Computed values

Within r2SCAN+D3(BJ), a sheet of MgVI4 (P2/m) (1 layer) is found to have a magnetic moment of 0.5 μB/atom.

Within r²SCAN, the (110) K2NiO2 surface (I4/mmm) (film thickness 11.1 Å) is found to have a magnetic moment of 0.4 μB/atom.

Within r²SCAN, Sr2Co2P2N (C2/m) is found to have a magnetic moment of 0.0 μB/atom.

Within r²SCAN, double perovskite Sr2CrSbO6 (C2/m) is found to have a magnetic moment of 0.3 μB/atom.

Nb3Si2 (P4/mbm) was studied in r²SCAN, where its magnetic moment equals 0.0 μB/atom.

C6H10Br2Cl2CuN8 (P2_1/c) was studied in r2SCAN+rVV10, where its magnetic moment equals 0.0 μB/atom.

Within r2SCAN+rVV10, Ba8Bi3Sb2 (Cmmm) is found to have a magnetic moment of 0.1 μB/atom.

Within revPBE+D3, Cr3B4 (Immm) is found to have a magnetic moment of 0.0 μB/atom.

Within r²SCAN, Sr2PdRhO6 (C2/m) is found to have a magnetic moment of 0.0 μB/atom.

pyrochlore Lu2V2O7 (AFM, alternating (001) planes) was studied in r²SCAN, where its magnetic moment equals 0.0 μB/atom. Experimentally, Lu2V2O7 (Fd-3m) has a net moment of 0.176 μB/atom (at 5 K, by magnetisation measurements, on a polycrystal).

Ti6MnIr5 (Cmmm) was studied in r²SCAN, where its magnetic moment equals 0.0 μB/atom.

Within r2SCAN+U, CsFeMo2O8 (P-3m1) is found to have a magnetic moment of 0.0 μB/atom.

Within RPBE, kagome metal CsTi3Bi5 is found to have a magnetic moment of 0.0 μB/atom.

Within r²SCAN, K3Hf4Ta2N9 (C2/m) is found to have a magnetic moment of 0.0 μB/atom.

K3TcO3 (Cmcm) was studied in r²SCAN, where its magnetic moment equals 0.0 μB/atom.

Pt4NiHg (P4/mmm) was studied in AM05+SOC, where its magnetic moment equals 0.2 μB/atom.